We ran PBEsol on SrAl2Si2 (P-3m1) and found that its cell volume per atom is 22.1 Å³/atom.

We ran r2SCAN+rVV10 on Ho2SbTe (P-6m2) (remark: 4f levels left out) and found that its calculated bandgap is 0.00 eV.

We ran r2SCAN on LaCu2Si2 (I4/mmm) and found that its mean density of states in a window of roughly ±0.2 eV centred on EF is 0.270 states/eV per atom, its Drude plasma energy ħω_p averaged over directions is 4.917 eV, its intraband plasma frequency ωp (E ∥ ab) is 4.928 eV, its intraband plasma frequency ωp (E ∥ c) is 4.896 eV, its orientationally averaged ρλ figure of merit is 16.04 10⁻¹⁶ Ω m² and its in-plane ρλ product is 16.71 10⁻¹⁶ Ω m².

As measured, TaNO (P21/c) has a highest zone-centre phonon of 835 cm⁻¹ (powder, Raman at ambient conditions). We ran SevenNet-0 (machine-learned potential) on beta-TaNO (P21/c) (remark: without LO-TO splitting) and found that its maximum zone-center phonon frequency (no LO-TO splitting) is 730 1/cm.